Calculated properties

Within r2SCAN, rhombohedral calcium uranate is found to have a maximum phonon frequency at Γ (simulation cell) of 690.6 cm-1.
Within r2SCAN+U, monoclinic Cr4OF11 in P2, No. 3 is found to have a ΘCW of 564 K.
LiAlO2 in P63/mmc (at 8 GPa) was studied in rigid-ion Morse (force field), where its average volume per atom equals 9.5 Å3/atom. In experiments on LiAlO2 (P41212) at ambient pressure, the volume is 10.52 Å³/atom (diffraction).
orthorhombic HgNb2O6 in Pbcn, No. 60 was studied in r2SCAN, where its net spin moment equals 0.00 μ_B/atom.
triclinic Ag(AsF6)2 in P-1, No. 2 was studied in r2SCAN+rVV10, where its average net Bader charge per Ag atom equals 1.37 e, its average net Bader charge per As atom equals 3.25 e and its average net Bader charge per F atom equals -0.66 e.
Within r2SCAN, BaCaGaGeN in P21/m is found to have a computed VBM–CBM gap of 0.00 eV.
N vacancy in Y(CN2)F in P21/m (site 2e at 0.56 0.25 0.78) was studied in r2SCAN with HSE06 band edges (remark: further charges may be stable), where its trap level Et − Ev (+1/0) equals 3.75 eV, its trap depth Ec − Et (+1/0) equals 0.81 eV, its trap level Et − Ev (0/-1) equals 4.16 eV and its trap depth Ec − Et (0/-1) equals 0.40 eV.
Within r2SCAN, trigonal Ca3Pd9B2As in P-3m1, No. 164 is found to have a Fermi-level DOS projected onto Ca 3d orbitals (per eV per Ca atom) of 0.099, a Fermi-level DOS projected onto Pd 4d orbitals (per eV per Pd atom) of 0.095, a Fermi-level DOS projected onto B 2p orbitals (per eV per B atom) of 0.23, a Fermi-level DOS projected onto As 4s orbitals (per eV per As atom) of 0.011 and a Fermi-level DOS projected onto As 4p orbitals (per eV per As atom) of 0.17.
monoclinic Ba2Ir2Ga2B in C2/m, No. 12 was studied in r2SCAN, where its free-carrier plasma frequency equals 2.88 eV, its r.m.s. Fermi speed equals 3.70 ×10⁵ m/s, its bulk resistivity × electron mean free path equals 24.1 ×10⁻¹⁶ Ω m², its ħω_p,min equals 2.63 eV, its maximum plasma frequency equals 3.08 eV and its ρ0λ along the best axis equals 21.9 ×10⁻¹⁶ Ω m².
Within r2SCAN+rVV10, Cs2TaSI5 in I4mm is found to have an I 5p-band center vs. VBM (occupied states) of -1.80 eV.
Within LDA, stannite copper zinc germanium sulfide (+2.4% uniaxial strain along [001]) is found to have a frequency of the lowest Γ-point optical mode (negative values denote imaginary frequencies) of 84.93 cm-1.
Within r2SCAN, tetragonal CoRh4Ir4 in I4/mmm, No. 139 is found to have a density of states at the Fermi level of 1.05 per eV per atom.
Within HSE06, trigonal InSiO3 in P-31m, No. 162 is found to have a lattice thermal conductivity (LTC) along the highest-LTC direction, HSE06-BTE, 300 K of 30.08 W m-1 K-1.
Within r2SCAN, monoclinic CsI2 in C2/m, No. 12 (+2.25% shear strain between [010] and [100]) is found to have a total (electronic + ionic) dielectric constant of 11.2.
The (103) facet of tetragonal Fe3Rh2Al in P4/mmm, No. 123 was studied in r2SCAN, where its surface formation energy equals 2.37 J m⁻².
Within PBEsol+D3(BJ)-ATM, monoclinic Na2LiN9 in C2/m, No. 12 is found to have a frequency of the lowest Γ-point optical mode (negative values denote imaginary frequencies) of 87.13 cm-1, a relative permittivity εr (electronic contribution, averaged over directions) of 2.589 and a directionally averaged long-wavelength refractive index of 1.609.